Simulation summary

When GaAl2PSb2 [Cm] is calculated with DFT (PBEsol), the theoretical density is 4.271 g/cm3, the average nearest-neighbor distance is 2.467 Å, the cell length a is 13.86 Å, the unit cell dimension b is 4.181 Å, the unit-cell parameter c is 5.903 Å and the lattice parameter β (conventional cell) is 115.2 deg.
When Ni2HfO4 [Fd-3m] is calculated with r2SCAN+U, the theoretical density is 7.59 g/cm3 and the energy relative to competing phases is 130 meV atom⁻¹.
We ran DFT (PBE) on the (010) surface of In5GaAs6 [Cm] (19.4 Å film) and found that its γ_surf is 0.5 J/m^2.
When HfTaB4 [P6/mmm] (wavelength: 633, thickness: 10) is calculated with DFT (r2SCAN), the yellowness (b*) is 12, the chroma C* is 12, the planar-surface α_s is 34 %, the visible light transmittance of a 10 nm thick film is 30 % and the spectral width of the hyperbolic region is 0.00 eV.
We ran DFT (r2SCAN) on LaIr2GeSi [I4mm] and found that its theoretical density is 11.37 g/cm3, its energy relative to competing phases is -3 meV atom⁻¹ and its density of states at the Fermi energy is 0.32 per eV per atom.
We ran DFT (PBEsol) on Hf2CAs [P63/mmc] and found that its intrinsic resistivity at 300 K is 38 uOhm cm.
When Al3O3N [Pm-3m] is calculated with r2SCAN+rVV10, the mean atomic volume is 8 A^3/atom.
When SiSbH [Cmc21] is calculated with r2SCAN+rVV10, the mean atomic volume is 21 A^3/atom.
Measurements on Ti2O3 (R-3c) find a density of 4.574 g/cm³ (X-ray). We ran r2SCAN+U on corundum-type Ti2O3 [R-3c] (no spin) and found that its theoretical density is 4.58 g/cm3.
When ordered Sc0.5In0.5N [P4/mmm] (-3% (001) biaxial strain, out-of-plane dimension fixed) is calculated with DFT (PBEsol), the computed minimum direct band gap is 0.981 eV.
When InGaPAs [R3m] is calculated with GW (G0W0 from PBEsol), the computed band gap E_g is 1.1 eV.
Experimentally, LiV2O4 (Fd-3m) has a volume of 10.00 Å³/atom (295 K, diffraction). When LiV2O4 [Fd-3m] is calculated with r2SCAN+rVV10, the mean atomic volume is 10 A^3/atom.
When AlCu3 [Pmmm] (fixed NiCu3 cell) is calculated with RPBE, the density of electronic states g(E) within roughly 0.2 eV on either side of the Fermi level is 0.284 states/eV per atom.
We ran r2SCAN+rVV10 on BaLa2C6 [I4/mmm] and found that its net magnetic moment μ is 0.0 Bohr magnetons per atom.
When WTeO5 [Pc] is calculated with DFT (r2SCAN), the formation energy is -1.7 eV atom⁻¹.
When LuAu4 [I4/m] is calculated with linear response in PBEsol, the electron-phonon coupling constant λ is 0.21.